- Ni20Zr3B6 (Cr23C6 type (tau), Fm-3m, Z = 4): unit cell volume (measured) 1189 Å³
- MnSi (B20, P213, Z = 4, 298 K): unit cell volume (measured) 94.88 Å³
- Cs2Hg6S7 (P42nm, 30 atoms per cell, 215 K, diffraction): unit cell volume (measured) 828.5 Å³
- CrBe2 (MgZn2 type (C14), P63/mmc, 12 atoms per cell): unit cell volume (measured) 107.7 Å³